DFT results

At the GGA-PBEsol level, Ir5Ta3 in Amm2 (pressure: 12 GPa) shows a frequency of the lowest Γ-point optical mode (negative values denote imaginary frequencies) of 95.04 cm-1.
According to MS-PBEl, AlPt2Mg in P4/mmm has a volume of 14.9 Å^3/atom.
At the r²SCAN level, rutile SnO2 in P42/mnm shows a first-neighbor distance r(Sn–O) of 2.06 Å.
At the r²SCAN+U level, Fe2F5·2H2O in C2/c shows a volume of 10.4 Å^3/atom. As measured, Fe2H4O2F5 (Imma) has a volume of 10.37 Å³/atom (diffraction).
At the r²SCAN level, CdLi2GeF8 in Cmmm shows a volume of 11.6 Å^3/atom.
According to HSE06 + SOC, electron transport in lead zirconate in P2_1/c has a maximum S²σ/τ at 300 K of 14 ×10¹⁰ W/(m K² s), a maximum S²σ/τ at 600 K of 28 ×10¹⁰ W/(m K² s) and a maximum S²σ/τ at 900 K of 37 ×10¹⁰ W/(m K² s).
According to HSE06 + SOC, BiRhS in P213 has a thermoelectric power of the undoped crystal at 600 K of 346 uV/K and a thermoelectric power of the undoped crystal at 900 K of 204 uV/K.
According to r²SCAN, Na3InP2O8 in P2_1/c has a heat of formation of -2.38 eV/atom.
At the r²SCAN+U and HSE06 level, chromium(II) chloride in Pnnm shows an ε_inf of 3.28, an ionic permittivity of 3.23, a real part of the refractive index of 1.81, a birefringence δ of 0.128, a R (below Eg) of 0.083 and a high-frequency polarizability α∞ of 7.27 Å³ per formula unit.
According to r²SCAN, Ca3GeO in Pnma (at 300 kelvin) has a phonon frequency at 50% of cumulative κ_lat (grain size 100 nm) of 106 cm-1 and a phonon frequency at 90% of cumulative κ_lat (grain size 100 nm) of 307 cm-1.
At the r²SCAN level, ZnBaSb2 in I4/mmm (lattice fixed to that of BaZnBi2) shows an average nearest-neighbor distance ⟨dNN⟩ of 3.133 Å and an avg. 1NN shell distance (Sb site) of 3.246 Å.
According to r²SCAN, Pr8B7Cl7 in P-1 (remark: metallic, and in good metals electrons carry most of the heat) has a bulk/shear modulus ratio of 1.54, a speed of longitudinal sound waves of 4.39 km s⁻¹, a transverse sound velocity of 2.59 km s⁻¹, a Debye velocity of 2.87 km s⁻¹, a θ_Debye of 311 K and a minimum lattice thermal conductivity of 0.70 W m⁻¹ K⁻¹.